crystal & space group & functional & remark & bulk elastic modulus [GPa] & lab value \\
\hline
SnInCu & F4̄3m & DFT (LDA) & - & 78 & - \\
Al₇Cu₂Ba₃ & R3̄m & DFT (r2SCAN) & - & 54 & - \\
C₈H₄O₆U & C2/c & r2SCAN+rVV10 & - & 29 & - \\
KBi3O4Br2 & Amm2 & DFT (r2SCAN) & - & 43 & - \\
Li2GeOSe2 & Cmc21 & DFT (r2SCAN) & - & 27 & - \\
Mn(N2H4)(SO4) & Pccn & DFT (r2SCAN) & - & 38 & - \\
Pt₂PdCa₂ & Immm & DFT (r2SCAN) & - & 98 & - \\
Zn₄SSe₃ & Pmm2 & DFT-PBEsol & - & 68 & - \\
Sn₂SiGeSe₈ & P1̄ & rVV10 & doubtful: it relaxed to a cell whose proportions differ from the given one's by over 8% & 35 & - \\
V₄HfO₆ & C2/m & r2SCAN+U & - & 152 & - \\
C₆H₈CdClO₃P & C2/c & r2SCAN+rVV10 & - & 25 & - \\
MoCrGaC & P-6m2 & DFT (r2SCAN) & - & 180 & - \\
niobium dioxide fluoride (NbO₂F) & Cmcm & DFT (r2SCAN) & - & 96 & NbO2F (alloy, Pm-3m): bulk modulus 24.8 GPa (synchrotron X-ray diffraction in a diamond anvil cell) \\
MnMo₂B₄ & Immm & DFT (r2SCAN) & - & 261 & - \\
Zr3Fe2Cu & Cmmm & EAM (force field) & - & 135 & - \\
RhDyGe & Pnma & DFT (r2SCAN) & - & 130 & - \\